Calculated properties

Tl2TaV5O16 in Pm by r²SCAN → net magnetization 0.0 μB per atom
Cr1 Fe1 Ga1 Mn1 in F$\bar{4}$3m, No. 216 by r²SCAN → net magnetization 0.0 μB per atom
Ca2 Li2 Sn3 in Cmcm, No. 63 by r²SCAN → net magnetization 0.0 μB per atom
Li3 Mg1 Ni3 O8 Ru1 in P2, No. 3 by HSE06 → net magnetization 0.0 μB per atom
Al1 Ga1 Ni2 Rh4 in P4/mmm, No. 123 by r²SCAN → net magnetization 0.5 μB per atom
K2Rh3Te6 in C2/m by r²SCAN+rVV10 → net magnetization 0.0 μB per atom
Mo7 O24 W1 Y8 in P1, No. 1 by r²SCAN+U → net magnetization 0.0 μB per atom
Ce4CBr4Cl in C2/m by r²SCAN+U → net magnetization 0.1 μB per atom
HfTiAu2 in C2/m, +1.2% uniaxial strain along [100] by PBEsol → net magnetization 0.3 μB per atom
Mg1 O2 V1 in R$\bar{3}$m, No. 166 by r²SCAN+U → net magnetization 0.0 μB per atom
C$_{11}$H$_{15}$CuN$_{3}$O$_{5}$ in P$\bar{1}$, No. 2 by r²SCAN+rVV10 → net magnetization 0.0 μB per atom
dolomite-type MnSn(BO$_{3}$)$_{2}$ by r²SCAN → net magnetization 0.0 μB per atom; vs experimental value: saturation moment per atom = 0.502 μB (powder, in a saturating field, 1.8 K, saturation magnetization in fields up to 14 T)
CaCoTi2O6 in P42/nmc by r²SCAN+U (remark: the magnetic order is undecided) → net magnetization 0.0 μB per atom
As5 Se8 in F$\bar{4}$3m, No. 216 by r²SCAN → net magnetization 0.0 μB per atom
Li1 O6 Ti3 in C2/m, No. 12 by r²SCAN (remark: the magnetic order is undecided) → net magnetization 0.0 μB per atom
Co2 K1 Se2 in I4/mmm, No. 139 by PBEsol → net magnetization 0.4 μB per atom